Simulation summary

| Compound | Space group | System | Method | Remark | Top optical phonon [cm⁻¹] | experimental value |
|---|---|---|---|---|---|---|
| TiV2SiC4 | #156 | - | HSE06 | doubtful; without LO-TO splitting | 738 | - |
| Y2AlInO6 | Cm | -3% biaxial strain in the (100) plane | r²SCAN | without LO-TO splitting | 789 | - |
| Pd2Ni | #139 | +1% uniaxial strain parallel to [001] | PBEsol | without LO-TO splitting | 238 | - |
| Cs2LiAlCl6 | #225 | at a pressure of 1.5 GPa | r2SCAN+D4 | without LO-TO splitting | 344 | - |
| BaCdAsF | P4/nmm | - | r²SCAN | without LO-TO splitting | 257 | - |
| Au2CuAl | #225 | - | r²SCAN | without LO-TO splitting | 221 | - |
| HgZnSi2Bi4 | #82 | - | SevenNet-l3i5 (machine-learned potential) | without LO-TO splitting | 272 | - |
| CuAu-ordered CuInS2 | - | - | r²SCAN | without LO-TO splitting | 306 | CuInS2 (I-42d): highest zone-centre phonon = 328 cm⁻¹ (infrared spectroscopy) |
| Pb2YSbO6 | C2/c | - | r²SCAN | without LO-TO splitting | 732 | - |
| rock salt ZrC | #225 | -1.5% (110) biaxial strain | r²SCAN | without LO-TO splitting | 450 | unstrained ZrC (Fm-3m): zone-centre TO phonon = 13 THz, or 434 cm⁻¹ (zone-centre optical mode, TO and LO not distinguished) |
| SrLaPS | #160 | - | PBEsol | without LO-TO splitting | 263 | - |
| PtPdSi4 | #123 | at a pressure of 15 GPa | LDA | without LO-TO splitting | 476 | - |
| La2AlCrO6 | #12 | - | r2SCAN+U | without LO-TO splitting | 757 | - |
| InSbCl6 | P312 | - | r2SCAN+D3(BJ) | without LO-TO splitting | 265 | - |
| ScZrV2Bi2 | #107 | - | HSE06 | without LO-TO splitting | 274 | - |
| Ag2SnSTe2 | #156 | - | HSE06 | without LO-TO splitting | 216 | - |